Computed values

According to DFT-HSE06, intermetallic RuIr7 in Fm-3m has a N(E) within ~0.2 eV of EF of 0.677 states/eV per atom.

According to SOGGA, Pd6SnTe2 in P-62m has a N(E) within ~0.2 eV of EF of 0.431 states/eV per atom.

According to DFT-r2SCAN, the (010) facet of magnesium scandium selenide (MgSc5Se6) in C2/m (thickness t = 5.7 Å) has a N(E) within ~0.2 eV of EF of 0.553 states/eV per atom.

According to DFT-PBEsol, intermetallic Ag5Au3 in Amm2 has a N(E) within ~0.2 eV of EF of 0.297 states/eV per atom.

At the WC level, sodium telluride (Na2Te5) in C2/m shows a N(E) within ~0.2 eV of EF of 0.099 states/eV per atom.

At the DFT-HSE06 level, Ni2Al in Fd-3m (on the lattice of Ni2In) shows a N(E) within ~0.2 eV of EF of 0.788 states/eV per atom, a spin polarization near EF of -46.61 % and a maximum spin magnetic moment on a single atom of 0.619 Bohr magnetons.

According to DFT-HSE06, Y4SnSbS2 in P2/m (-2.4% biaxial strain parallel to (010), zero out-of-plane strain) has a N(E) within ~0.2 eV of EF of 0.261 states/eV per atom, a strain energy per atom of 16.29 meV per atom and an avg. in-plane stress (+ = tension) of -4.555 GPa.

At the DFT-HSE06 level, intermetallic TiTaNiGa5 in P4/mmm shows a N(E) within ~0.2 eV of EF of 0.373 states/eV per atom, a spin polarization near EF of -22.50 % and a maximum spin magnetic moment on a single atom of 1.050 Bohr magnetons.

At the r2SCAN+SOC level, zirconium aluminum sulfide (Zr3AlS) in Cmcm shows a N(E) within ~0.2 eV of EF of 0.666 states/eV per atom.

At the DFT-HSE06 level, IrPt7 in Fm-3m shows a N(E) within ~0.2 eV of EF of 1.200 states/eV per atom.

According to DFT-HSE06, intermetallic Pt4NiAu (110) in P4/mmm (thickness t = 7.8 Å) has a N(E) within ~0.2 eV of EF of 0.419 states/eV per atom, a spin polarization near EF of -7.68 % and a maximum spin magnetic moment on a single atom of 1.456 Bohr magnetons.

At the DFT-PBEsol level, intermetallic TiW2Ga3 in Cmmm shows a N(E) within ~0.2 eV of EF of 0.562 states/eV per atom.

According to mBEEF, intermetallic NbCo2Cu in Fm-3m (biaxial ε∥ = +1.5%, (001) plane) has a N(E) within ~0.2 eV of EF of 0.341 states/eV per atom, a ⟨vF⟩ of 3.225 10⁵ m/s, a strain energy per atom of 2.718 meV per atom and an avg. in-plane stress (+ = tension) of 2.724 GPa.

At the DFT-r2SCAN level, intermetallic ScTa6Nb2 in P-3m1 (ε_[11-20] = -2%, uniaxial) shows a N(E) within ~0.2 eV of EF of 1.119 states/eV per atom, a strain energy per atom of 2.635 meV per atom and a uniaxial stress (tension positive) of -2.274 GPa.

At the optB86b-vdW level, cobalt boride (Co2B) in I4/mcm (ε_[110] = -0.5%, uniaxial) shows a N(E) within ~0.2 eV of EF of 1.056 states/eV per atom, a spin polarization near EF of -49.27 % and a maximum spin magnetic moment on a single atom of 0.892 Bohr magnetons. In the lab, unstrained Co2B (tetragonal I4/mcm) shows an ordered moment of 0.76 μB (for Co, magnetization).

According to DFT-PBEsol, ReB2-type RuB2 in P63/mmc (ε_[0001] = +2%, uniaxial) has a N(E) within ~0.2 eV of EF of 0.354 states/eV per atom and a uniaxial stress (tension positive) of 14.74 GPa.

At the TASK level, SnGeCSi5 in P222 (ε_[001] = -3%, uniaxial) shows a N(E) within ~0.2 eV of EF of 0.063 states/eV per atom.

According to DFT-PBEsol, a (111)-oriented slab of intermetallic Ti3Ga (approx. thickness 9 Å, Au instead of the outermost Ga) has a N(E) within ~0.2 eV of EF of 1.258 states/eV per atom, a spin polarization near EF of -1.42 % and a maximum spin magnetic moment on a single atom of 0.282 Bohr magnetons.

According to DFT-r2SCAN, intermetallic Cu2In3Bi2 in C2/m has a N(E) within ~0.2 eV of EF of 0.343 states/eV per atom.

At the DFT-HSE06 level, intermetallic MoRuCo in P21/m shows a N(E) within ~0.2 eV of EF of 0.670 states/eV per atom.

According to PBEsol+D3, copper tin telluride (Cu2SnTe3) in Imm2 (biaxial ε∥ = +0.8%, (001) plane) has a N(E) within ~0.2 eV of EF of 0.145 states/eV per atom.

At the SCAN+rVV10 level, intermetallic Sc4PtNi2Ga in R-3m shows a N(E) within ~0.2 eV of EF of 0.590 states/eV per atom.

At the r2SCAN-L level, titanium telluride (TiTe3) in P21/m (P = 8 GPa) shows a N(E) within ~0.2 eV of EF of 0.360 states/eV per atom.

According to DFT-r2SCAN, SrIrAl4Si2 in P4/mmm has a N(E) within ~0.2 eV of EF of 0.210 states/eV per atom.

At the AM05 level, zirconium molybdenum vanadium nitride (ZrMoVN3) in Imm2 shows a N(E) within ~0.2 eV of EF of 0.619 states/eV per atom.

According to DFT (LDA), intermetallic TiFe2In in P4/mmm has a N(E) within ~0.2 eV of EF of 1.137 states/eV per atom, a ⟨vF⟩ of 1.717 10⁵ m/s, a spin polarization near EF of -59.47 % and a maximum spin magnetic moment on a single atom of 0.407 Bohr magnetons.

According to DFT (LDA), intermetallic Fe3InCd2 in P4/mmm has a N(E) within ~0.2 eV of EF of 0.911 states/eV per atom, a spin polarization near EF of -56.25 %, a Hill-averaged shear modulus GH of 51.72 GPa, an aggregate Young's modulus Y (VRH) of 137.5 GPa, an elastic tensor component C11 of 243.8 GPa and an elastic tensor component C12 of 62.68 GPa.

According to BEEF-vdW, lanthanum iridium cadmium silicide (La2Ir3CdSi4) in P-4m2 (P = 1.5 GPa) has a N(E) within ~0.2 eV of EF of 0.611 states/eV per atom.

According to DFT-r2SCAN, BaCuAs2 in Cmcm (-0.5% biaxial strain in the (001) plane) has a N(E) within ~0.2 eV of EF of 0.314 states/eV per atom, a strain energy per atom of 0.451 meV per atom and an avg. in-plane stress (+ = tension) of -0.576 GPa.

At the rev-vdW-DF2 level, AuGaTe2 in P1 shows a N(E) within ~0.2 eV of EF of 0.136 states/eV per atom.

At the DFT (LDA) level, tantalum iron antimonide (Ta6FeSb2) in P-62m shows a N(E) within ~0.2 eV of EF of 0.612 states/eV per atom.

At the DFT-r2SCAN level, intermetallic TiPdAl (10-10) in P63/mmc (thickness t = 15.4 Å) shows a N(E) within ~0.2 eV of EF of 0.823 states/eV per atom.